## D022-TiGa3
rev-vdW-DF2 results
cell volume per atom: 16 A^3/atom
lab value: volume 15.75 Å³/atom (diffraction)

## tetragonal Sc2InN3 (space group I4/mmm)
PET-OMAD-S (machine-learned potential) results
cell volume per atom: 12 A^3/atom

## full-Heusler Ba2HgPb
r²SCAN results
cell volume per atom: 38 A^3/atom

## tetragonal B2NP (space group P-4m2), +1.5% uniaxial strain parallel to [001]
PBEsol results
cell volume per atom: 9 A^3/atom

## tetragonal Mn2Co4BeSi (space group P4/mmm)
PBE results
cell volume per atom: 11 A^3/atom

## Na2Te (space group Fm-3m), -1.6% biaxial strain in the (001) plane
PET-OMat-S (machine-learned potential) results
cell volume per atom: 32 A^3/atom
lab value: unstrained Na2Te (Fm-3m): volume 32.60 Å³/atom (diffraction)

## monoclinic NaCoF4 (space group P2_1/c)
r²SCAN results
cell volume per atom: 12 A^3/atom

## orthorhombic Cs2AcBr5 (space group Cmcm)
r2SCAN+rVV10 results
cell volume per atom: 42 A^3/atom

## RaBaTi2Se6 (space group Pmc21), no spin
HSEsol results
cell volume per atom: 26 A^3/atom

## VBe12 (space group I4/mmm)
r2SCAN+rVV10 results
cell volume per atom: 8 A^3/atom

## hexagonal ScVNi6 (space group P6_3/mmc)
r²SCAN results
cell volume per atom: 11 A^3/atom

## rhombohedral CuCrF6 (space group R-3)
r2SCAN+U results
cell volume per atom: 11 A^3/atom

## rhombohedral Pb3ScCl9 (space group R-3)
r²SCAN results
cell volume per atom: 28 A^3/atom

## K3NBr6 (space group C2/m)
r²SCAN results
cell volume per atom: 35 A^3/atom

## monoclinic Ca3Fe7O13 (space group Cm)
r2SCAN+U results
cell volume per atom: 16 A^3/atom

## rhombohedral K4Ru3Cl12 (space group R-3m)
r2SCAN+rVV10 results
cell volume per atom: 24 A^3/atom

## rock-salt LuS (space group Fm-3m)
PBE results
cell volume per atom: 20 A^3/atom
lab value: volume 19.21 Å³/atom (diffraction)

## breithauptite (NiSb)
r2SCAN+rVV10 results
cell volume per atom: 17 A^3/atom
lab value: volume 17.22 Å³/atom (diffraction)

## monoclinic La4O4Te3Br4 (space group P2)
r2SCAN+rVV10 results
cell volume per atom: 27 A^3/atom

## trigonal Ba2SrCl6 (space group P-3m1)
r2SCAN+rVV10 results
cell volume per atom: 31 A^3/atom

## HfNi4Cu (space group F-43m)
r²SCAN results
cell volume per atom: 12 A^3/atom

## tetragonal La2ScSi2 (space group P4/mbm)
r2SCAN+rVV10 results
cell volume per atom: 25 A^3/atom

## monoclinic K2TlLu3O6 (space group C2/m)
HSE06 results
cell volume per atom: 16 A^3/atom

## cubic CuFeCr4Se8 (space group F-43m)
r²SCAN results
cell volume per atom: 20 A^3/atom